First-principles data

monoclinic Ca2 F8 Ru1 in C2/m was studied in r²SCAN and HSE06, where its electronic permittivity equals 2.36, its ionic permittivity equals 4.10, its refractive index equals 1.54, its birefringence equals 0.055, its reflectance below the gap equals 0.045 and its electronic polarisability equals 11.0 Å³ per formula unit.
monoclinic As1 Bi1 O5 Pb1 in C2/m was studied in r²SCAN (remark: has imaginary modes), where its electronic permittivity equals 4.68, its refractive index equals 2.16, its birefringence equals 0.114, its reflectance below the gap equals 0.135, its electronic polarisability equals 15.8 Å³ per formula unit and its highest polar longitudinal frequency equals 878 cm-1.
Within r²SCAN, hexagonal BeS (beryllium monosulfide) in P63mc is found to have an electronic permittivity of 4.95, an ionic permittivity of 2.11, a refractive index of 2.22, a birefringence of 0.004, a reflectance below the gap of 0.144 and an electronic polarisability of 3.91 Å³ per formula unit.
thio-LISICON Li4GeS4 was studied in HSE, where its electronic permittivity equals 3.98, its refractive index equals 1.99, its birefringence equals 0.114, its reflectance below the gap equals 0.110 and its electronic polarisability equals 20.0 Å³ per formula unit.
monoclinic F8 Mn1 Y2 in C2/m was studied in HSE, where its electronic permittivity equals 2.48, its refractive index equals 1.58, its birefringence equals 0.050, its reflectance below the gap equals 0.050 and its electronic polarisability equals 10.2 Å³ per formula unit.
Within r²SCAN, PdP2 in C2/c is found to have an electronic permittivity of 18.5, an ionic permittivity of 1.34, a refractive index of 4.30, a birefringence of 0.291, a reflectance below the gap of 0.388 and an electronic polarisability of 10.3 Å³ per formula unit.
Within HSE, BaAl2O(BO3)2 in R32 is found to have an electronic permittivity of 2.35, a refractive index of 1.53, a birefringence of 0.075, a reflectance below the gap of 0.044 and an electronic polarisability of 13.2 Å³ per formula unit. As measured, BaAl2O(BO3)2 (R32) has an electronic permittivity of 2.46 (in the basal plane, square of the refractive index at the longest measured wavelength).
Within HSE, ZnMoN2 in P63mc is found to have an electronic permittivity of 12.0, a refractive index of 3.46, a birefringence of 0.678, a reflectance below the gap of 0.304 and an electronic polarisability of 7.87 Å³ per formula unit.
hexagonal Na3Sb in P63/mmc was studied in r²SCAN and r²SCAN+rVV10, where its electronic permittivity equals 7.10, its ionic permittivity equals 5.23, its refractive index equals 2.66, its birefringence equals 0.027, its reflectance below the gap equals 0.206 and its electronic polarisability equals 18.4 Å³ per formula unit.
Within r²SCANh, orthorhombic ZnTa2O6 (zinc tantalate) in Pbcn is found to have an electronic permittivity of 4.43, a lowest optical vibration at Γ of 57 cm⁻¹ and a highest vibration at Γ, with the longitudinal shift of 910 cm⁻¹.
DySCl in P21/c was studied in r²SCAN, where its electronic permittivity equals 4.64, its ionic permittivity equals 5.96, its refractive index equals 2.15, its birefringence equals 0.192, its reflectance below the gap equals 0.134 and its electronic polarisability equals 9.63 Å³ per formula unit.
orthorhombic Ca1 Mg2 N4 W1 in Pmn21 was studied in HSE, where its electronic permittivity equals 4.48, its refractive index equals 2.12, its birefringence equals 0.051, its reflectance below the gap equals 0.128 and its electronic polarisability equals 14.4 Å³ per formula unit.